First-principles data

rock-salt lanthanum monosulphide was studied in PET-OMAD-S (machine-learned potential), where its volume equals 24.7 Å³ per atom. As measured, it has a volume of 24.24 Å³/atom (diffraction).
Within PBE, dysprosium monosulfide in Fm-3m is found to have a volume of 21.0 Å³ per atom.
Within r²SCAN+rVV10, ThMnAsN in P4/nmm is found to have a volume of 18.7 Å³ per atom.
Cs2ZrF6 in P-3m1 was studied in PBE0, where its volume equals 20.5 Å³ per atom. When it is measured, the volume is 19.81 Å³/atom (diffraction).
Within r²SCAN+rVV10, RbTiCl3 in Cmcm is found to have a volume of 25.4 Å³ per atom.
Within vdW-DF3-opt2, greenockite (cadmium monosulfide) is found to have a volume of 25.3 Å³ per atom. Experiment gives it a volume of 25.12 Å³/atom (diffraction).
Mn2IrPt in I4/mmm was studied in r2SCAN, where its volume equals 14.1 Å³ per atom.
demicheleite-(I) (bismuth thioiodide) in Pnma was studied in r²SCAN+rVV10, where its volume equals 30.9 Å³ per atom. Experimentally, it has a volume of 29.62 Å³/atom (diffraction).
In2AlPSb2 in I-4m2 was studied in PBEsol, where its volume equals 29.6 Å³ per atom.
FePd2O6 in P2 was studied in r²SCAN+U, where its volume equals 10.8 Å³ per atom.
Within PBEsol, MgCuSn in F-43m is found to have a volume of 19.4 Å³ per atom. Measurements on MgCuSn (F-43m) find a volume of 20.09 Å³/atom (diffraction).
Within PBEsol, TaNbMo in I4mm is found to have a volume of 16.7 Å³ per atom.
Within PET-OMAD-S (machine-learned potential), CdZn3S4 in Cm is found to have a volume of 20.5 Å³ per atom.
Within r2SCAN, Ca2YF7 in Immm is found to have a volume of 12.4 Å³ per atom.
Within r2SCAN, Sr2NbSbO6 in R-3 is found to have a volume of 14.3 Å³ per atom.
Within PBEsol+D3, brucite-type H2CdO2 is found to have a volume of 9.2 Å³ per atom. Experimentally, H2CdO2 (Cm) has a volume of 9.85 Å³/atom (diffraction).
Sr2Mg3Al in R-3m was studied in r2SCAN, where its volume equals 29.1 Å³ per atom.
Within r2SCAN, Ca2IrSi2 in C2/c is found to have a volume of 20.2 Å³ per atom.
α-aluminum trihydride (+0.75% biaxial strain in the (0001) plane) was studied in PBEsol, where its volume equals 8.1 Å³ per atom. Measurements on unstrained AlH3 (Pnnm) find a volume of 9.52 Å³/atom (293 K, diffraction).
Within r2SCAN, TbNi2CuSi6 in Cmcm is found to have a volume of 14.5 Å³ per atom.
AuCu3-type ScIn3 was studied in r2SCAN, where its volume equals 22.7 Å³ per atom. As measured, it has a volume of 22.18 Å³/atom (diffraction).
Ta9Os5Rh2Ir4 in I-4 was studied in PBE, where its volume equals 16.0 Å³ per atom.
ZrCl2F in Cmcm was studied in r²SCAN+rVV10, where its volume equals 23.2 Å³ per atom.
TiCu in R-3m was studied in LDA, where its volume equals 13.2 Å³ per atom. In the lab, TiCu (P4/mmm) shows a volume of 14.08 Å³/atom (diffraction).